Crystal & Space group & Case & experiment & Theory & Result \\
\hline
Pt$_2$Ni$_3$Al$_5$ intermetallic & P2/m & - & - & mBEEF & DOS within ~0.2 eV of E$_F$ 0.339 states/eV per atom \\
MgScHf & I4mm & - & - & LAK & DOS within ~0.2 eV of E$_F$ 0.630 states/eV per atom; Fermi-surface average of v$_F$ 3.452 10⁵ m/s \\
lanthanum zinc silicide LaZnSi & P6$_3$/mmc & - & - & r²SCAN & DOS within ~0.2 eV of E$_F$ 0.635 states/eV per atom; VRH shear modulus G 62.13 GPa; Young's modulus (Voigt–Reuss–Hill average) 148.5 GPa; elastic stiffness c11 180.0 GPa; elastic stiffness c12 40.96 GPa; elastic stiffness c13 41.75 GPa \\
Cd$_3$Sn$_2$SeTe$_4$ & Imm2 & - & - & LDA & DOS within ~0.2 eV of E$_F$ 0.220 states/eV per atom \\
Bi$_2$O$_2$Te (bismuth oxytelluride) & I4/mmm & - & - & LDA & DOS within ~0.2 eV of E$_F$ 0.056 states/eV per atom \\
lanthanum palladium telluride La$_2$Pd$_2$Te & P4/mbm & (100) facet, 11.7 Å thick & - & r²SCAN & DOS within ~0.2 eV of E$_F$ 0.431 states/eV per atom \\
Fe$_5$PtNi$_2$ intermetallic & I4/mmm & - & - & HSEsol & DOS within ~0.2 eV of E$_F$ 0.380 states/eV per atom; spin polarization near the Fermi level -47.96 %; largest local magnetic moment (spin contribution) 3.375 Bohr magnetons \\
Ti3MoAl2 & P4/mmm & - & - & HSE12s & DOS within ~0.2 eV of E$_F$ 0.372 states/eV per atom \\
NiCu$_4$Sn intermetallic & F$\bar{4}$3m & - & - & WC & DOS within ~0.2 eV of E$_F$ 0.580 states/eV per atom \\
W$_2$Ru$_5$Ni intermetallic & Amm2 & -1% biaxial strain parallel to (001) & - & r2SCAN+SOC & DOS within ~0.2 eV of E$_F$ 0.623 states/eV per atom \\
Zr$_3$NO & R$\bar{3}$ & [1$\bar{1}$00], [0001] shear strain component = +1.12% & - & PBEsol & DOS within ~0.2 eV of E$_F$ 0.492 states/eV per atom; E$_{strained}$ − E$_{unstrained}$ 0.615 meV atom⁻¹; shear component of the stress tensor 1.250 GPa \\
ordered Hf$_{0.5}$Zr$_{2.5}$Ru$_2$ (110) surface & P4/mmm & 6.9 Å thick & - & r²SCAN & DOS within ~0.2 eV of E$_F$ 0.861 states/eV per atom \\
BaMg$_2$Cu$_2$ intermetallic & I4/mmm & - & - & PBEsol & DOS within ~0.2 eV of E$_F$ 0.575 states/eV per atom \\
In$_4$GaAsBi$_4$ & Imm2 & - & - & PBEsol & DOS within ~0.2 eV of E$_F$ 0.109 states/eV per atom; VRH shear modulus G 15.69 GPa; Young's modulus (Voigt–Reuss–Hill average) 41.62 GPa; Poisson's ratio (Voigt–Reuss–Hill average) 0.326; longitudinal sound speed in the polycrystalline material 2.967 km/s; polycrystalline shear wave velocity 1.507 km/s \\
ordered Si$_{0.5}$Ge$_{0.125}$Sn$_{0.375}$ & P3m1 & +1.6% biaxial strain parallel to (0001) & - & PBEsol+D3(BJ) & DOS within ~0.2 eV of E$_F$ 0.037 states/eV per atom \\
OsAl intermetallic & Pm$\bar{3}$m & (110) facet, 8.5 Å thick & - & r²SCAN & DOS within ~0.2 eV of E$_F$ 0.817 states/eV per atom \\
HfTaSeTe$_3$ & Pm & -1% biaxial strain parallel to (001) & - & r²SCAN & DOS within ~0.2 eV of E$_F$ 0.440 states/eV per atom \\
Sb2GaP3 & Immm & - & - & HSE06 & DOS within ~0.2 eV of E$_F$ 0.325 states/eV per atom \\
Hf$_2$NbSe$_2$Te$_4$ & P3m1 & +4.5% biaxial strain parallel to (0001) & - & revTPSS & DOS within ~0.2 eV of E$_F$ 0.442 states/eV per atom \\
TaNb$_2$Mn intermetallic & Immm & - & - & HSE06 & DOS within ~0.2 eV of E$_F$ 0.430 states/eV per atom; Fermi-surface average of v$_F$ 6.266 10⁵ m/s \\
ZrPdAl intermetallic & P6$_3$/mmc & - & - & rev-vdW-DF2 & DOS within ~0.2 eV of E$_F$ 0.486 states/eV per atom \\
NiPt intermetallic & Amm2 & - & Ni0.5Pt0.5 (alloy, Fm-3m): ordered moment 0.28 μB (for Ni, magnetic diffuse neutron scattering) & optPBE-vdW & DOS within ~0.2 eV of E$_F$ 1.646 states/eV per atom; spin polarization near the Fermi level -62.26 %; largest local magnetic moment (spin contribution) 0.781 Bohr magnetons \\
CrIrNi intermetallic & P2$_1$/m & (010) facet, 4.2 Å thick & - & HSE06 & DOS within ~0.2 eV of E$_F$ 0.613 states/eV per atom \\
Fe3Co5 & Pmmm & - & - & r²SCAN & DOS within ~0.2 eV of E$_F$ 0.650 states/eV per atom; spin polarization near the Fermi level -60.45 %; largest local magnetic moment (spin contribution) 2.929 Bohr magnetons \\
MoPt$_3$Al$_2$ intermetallic & P4/mmm & at the lattice parameters of MoRu$_3$Al$_2$ & - & r²SCAN & DOS within ~0.2 eV of E$_F$ 0.528 states/eV per atom; spin polarization near the Fermi level 15.75 %; largest local magnetic moment (spin contribution) 0.384 Bohr magnetons \\
Ta$_2$CSeTe & - & two-dimensional crystal, two monolayers in the same orientation, tellurium above tantalum & - & r2SCAN+rVV10 & DOS within ~0.2 eV of E$_F$ 0.176 states/eV per atom \\
tantalum cobalt germanide TaCoGe & P4/nmm & uniaxial [001] strain of -0.75% & - & r2SCAN+SOC & DOS within ~0.2 eV of E$_F$ 0.348 states/eV per atom; E$_{strained}$ − E$_{unstrained}$ 0.742 meV atom⁻¹; uniaxial normal stress (compression negative) -2.334 GPa \\
niobium germanide Nb$_2$Ge & P$\bar{6}$2m & - & - & r2SCAN-L & DOS within ~0.2 eV of E$_F$ 0.979 states/eV per atom \\
ordered Hf$_{1.5}$Ti$_{0.5}$CSi & P3m1 & - & - & HISS & DOS within ~0.2 eV of E$_F$ 0.255 states/eV per atom \\
calcium zinc gallium silicide CaZnGa$_2$Si & Imm2 & - & - & HSE06 & DOS within ~0.2 eV of E$_F$ 0.200 states/eV per atom \\
Mg$_5$Zn intermetallic & P4/mmm & (110) facet, 11.2 Å thick & - & PBEsol & DOS within ~0.2 eV of E$_F$ 0.517 states/eV per atom \\
Ba$_8$La intermetallic & I4/mmm & - & - & WC & DOS within ~0.2 eV of E$_F$ 1.350 states/eV per atom \\